First-principles data

Ti on CdSe(000-1)
functional: r²SCAN with HSE06 band edges
remark: this method failed a lab check: a barrier's change between two contacts on one III–V crystal; this method failed a lab check: a barrier's change between two nitrides or other such compounds on Si or Ge
electron Schottky barrier: 0.25 eV
hole Schottky barrier: 1.17 eV

IrY4Se2S (Imma, #74)
functional: r²SCAN
free-carrier plasma frequency: 2.85 eV
root mean square (RMS) electron velocity on the Fermi surface: 3.47 ×10⁵ m/s
figure of merit ρ0λ: 22.4 ×10⁻¹⁶ Ω m²
smallest intraband plasma frequency: 2.71 eV
Drude plasma energy (maximum over directions): 2.93 eV
resistivity–mean free path product along the best axis: 20.7 ×10⁻¹⁶ Ω m²

IrCo2Hf5 (I4/mcm, #140)
functional: r²SCAN
mean atomic volume: 18 Å3/atom

PtO2N2 (R-3m, #166), point defect Vac_O
functional: r²SCAN+rVV10 with HSE06 band edges
luminescence band width at 300 K for capture of a hole by the defect with charge -1: 0.36 eV

MnPdSb6 (C2/m), (010) surface
functional: r²SCAN
γ_surf: 0.6 J/m²

GeTe (R-3m, #166)
functional: r²SCAN+rVV10
free-carrier plasma frequency: 0.54 eV
root mean square (RMS) electron velocity on the Fermi surface: 3.02 ×10⁵ m/s
figure of merit ρ0λ: 559 ×10⁻¹⁶ Ω m²
smallest intraband plasma frequency: 0.39 eV
Drude plasma energy (maximum over directions): 0.59 eV
resistivity–mean free path product along the best axis: 479 ×10⁻¹⁶ Ω m²

Pt3La2Ge(001) slab (Pmm2, #25), terminated by Pt over Ge
functional: r²SCAN
electron work function: 4.6 eV

R-3m Sb(0001) on P42/mnm MoO2(101)
functional: r²SCAN+rVV10
ideal work of separation (W_sep): 0.784 J/m²
d_min (film–substrate): 2.72 Å

Co2RhNi3Cd6 (Immm)
functional: HSEsol
total magnetic moment per atom: 0.3 μB per atom

Ca2Ni2Rh (Immm)
functional: r²SCAN
unsigned quadrupole coupling constant (QCC) of Ni: 11.0 MHz
frequency of the uppermost Ni NQR line: 6.00 MHz
EFG tensor eigenvalue Vzz for Rh: 3.32 ×10²¹ V/m²
quadrupole asymmetry parameter for rhodium: 0.82

MgCs2I2Cl2 (I4/mmm, #139)
functional: HSE
calculated min. direct gap: 4.50 eV

TaLuO4 (C2/m, #12)
functional: GGA-PBEsol
remark: doubtful: two programs disagree under PBEsol
orientationally averaged effective hole mass (harmonic average): 5.651 m_0

GaF3 (R-3c, #167), point defect Cu_i
functional: r²SCAN with HSE06 band edges
remark: further charges may be stable
ZPL position for electron capture by a center of charge +2: 4.02 eV
reorganisation energy λ for electron capture by a centre of charge +2: 1.86 eV
average phonon energy for electron capture in charge state +2: 45 meV
lower-bound Huang-Rhys factor for capture of an electron by the defect with charge +2: 41.1
classical CC-diagram barrier to nonradiative electron trapping by a defect of charge +2: 0.62 eV
peak emission energy Eem for electron capture at charge +2 (if radiative): 2.16 eV

BaNb2O6 (Pmma), +2.4% biaxial strain in the (001) plane
functional: GGA-PBEsol
remark: doubtful
orientationally averaged effective hole mass (harmonic average): 2.745 m_0

Ta2BaO6 (P-31m, #162), point defect Fe_Ta
functional: r²SCAN with HSE06 band edges
ZPL position for electron capture by a center of charge -1: 3.04 eV
reorganisation energy λ for electron capture by a centre of charge -1: 1.37 eV
average phonon energy for electron capture in charge state -1: 71 meV
classical CC-diagram barrier to nonradiative electron trapping by a defect of charge -1: 0.51 eV
peak emission energy Eem for electron capture at charge -1 (if radiative): 1.67 eV
spectral width of the emission at T = 300 K (e⁻ capture, initial q = -1): 0.78 eV

InGa2AlN2As2 (Pm), on the lattice of InGa2AlN2P2
functional: HSE
calculated band gap: 0.0 eV

In4RbI5 (I4/m, #87), +0.75% (001) biaxial strain
functional: HSE
calculated band gap: 2.5 eV

Y3SnSe2 (C2/c)
functional: r²SCAN+rVV10
free-carrier plasma frequency: 3.61 eV
root mean square (RMS) electron velocity on the Fermi surface: 6.96 ×10⁵ m/s
figure of merit ρ0λ: 26.8 ×10⁻¹⁶ Ω m²
smallest intraband plasma frequency: 3.30 eV
Drude plasma energy (maximum over directions): 3.76 eV
resistivity–mean free path product along the best axis: 24.4 ×10⁻¹⁶ Ω m²

In0.1875Ga0.8125Sb/In0.0625Al0.75Ga0.1875Sb on In0.125Al0.875Sb(001)
functional: HSE06 with spin–orbit coupling
CBM of the second layer relative to the first layer: 0.689 eV
VBM of the first layer relative to the second layer: 0.352 eV
calculated band gap of the first layer: 0.327 eV
calculated band gap of the second layer: 1.37 eV

Sc4TiTaMo4C10 (R-3m)
functional: r²SCAN
Allen-Dynes logarithmic average frequency ωln calculated with the r2SCAN functional: 27.3 meV
intrinsic London penetration depth calculated with r²SCAN: 96 nm
intrinsic coherence length ξ0 from r²SCAN: 5 nm
relative spread of the superconducting gap Δk across the Fermi surface in r2SCAN: 88 %
twice the first moment of the Eliashberg function α²F(ω) in r2SCAN: 2160 meV²
depairing current density Jd of the defect-free crystal: 234 MA/cm²

Au2Al (Cmc21)
functional: r²SCAN+D3(BJ)
formation enthalpy: -0.3 eV/atom
experiment: Au2Al (γ): formation enthalpy = -104.7 kJ/mol

beta-Ga2O3 (C2/m), Be on Ga's site next to Zn on Ga's site
functional: HSE
ε(0/−) − Ev: 1.42 eV
Ec − ε(0/−): 2.76 eV
ε(−/2−) − Ev: 1.82 eV
Ec − ε(−/2−): 2.36 eV

SnCdLu (I4/mmm, #139)
functional: r²SCAN
N_5d(EF) of Lu in states/(eV·Lu atom): 0.43
N_4f(EF) of Lu in states/(eV·Lu atom): 0.001
N_4d(EF) of Cd in states/(eV·Cd atom): 0.007
N_5s(EF) of Sn in states/(eV·Sn atom): 0.008
N_5p(EF) of Sn in states/(eV·Sn atom): 0.20

perovskite CrCaO3
functional: HSE
magnitude of the largest Cr magnetic moment within atomic spheres: 1.64 Bohr magnetons
experiment: ordered moment = 1.38 μB (orthorhombic GdFeO3-type perovskite, powder, for Cr, 1.8 K, zero-field muon spin rotation)